Simulation summary

According to r2SCAN meta-GGA, Sc3O4Br (space group Cmcm) has a volume of 14.1 Å³/atom.

At the r2SCAN meta-GGA level, TiNb2Al (space group F-43m) shows a volume of 17.1 Å³/atom.

According to DFT (PBEsol), rhombohedral Sr2PtNi3 (space group #166) has a volume of 17.0 Å³/atom.

In the lab, HgTe (F-43m) shows a volume of 33.85 Å³/atom (diffraction). According to r2SCAN meta-GGA, rock-salt mercury telluride (space group #225) has a volume of 28.3 Å³/atom.

According to r²SCAN+U, monoclinic BaCo2(PO4)2·H2O (space group #5) has a volume of 11.8 Å³/atom.

According to r²SCAN+rVV10, trigonal SnTaMoS6 (space group #156) has a volume of 20.1 Å³/atom.

According to r²SCAN+rVV10, Sr2GeTe4 (space group P21/m) has a volume of 34.8 Å³/atom.

According to DFT (PBEsol), trigonal Pb6SSe4Te (space group #156) has a volume of 28.7 Å³/atom.

As measured, Zn2SiO4 (R-3) has a volume of 12.52 Å³/atom (diffraction). At the HSE06 hybrid DFT level, cubic spinel zinc silicate shows a volume of 9.7 Å³/atom.

In the lab, VB2 (P6/mmm) shows a volume of 7.93 Å³/atom (295 K, diffraction). At the MS2 level, AlB2-type vanadium diboride shows a volume of 7.7 Å³/atom.

At the PET-OMat-S (machine-learned potential) level, Ti2NiPt (space group P4mm) shows a volume of 14.9 Å³/atom.

According to r2SCAN meta-GGA, tetragonal Mg2Pd5GeSi2 (space group #127) has a volume of 15.7 Å³/atom.

According to PET-OMAD-S (machine-learned potential), rhombohedral In6AlP5Sb2 (space group #160) has a volume of 27.0 Å³/atom.

According to r²SCAN+D3(BJ), tetragonal NOClF4 (space group #108) has a volume of 13.6 Å³/atom.

At the r2SCAN meta-GGA level, PbCr4S8 (space group C2/m) shows a volume of 21.6 Å³/atom.

When Rb2Mo2O7 (Ama2) is measured, the volume is 17.76 Å³/atom (293 K, diffraction). According to r2SCAN meta-GGA, orthorhombic rubidium dimolybdate (space group #64) has a volume of 18.6 Å³/atom.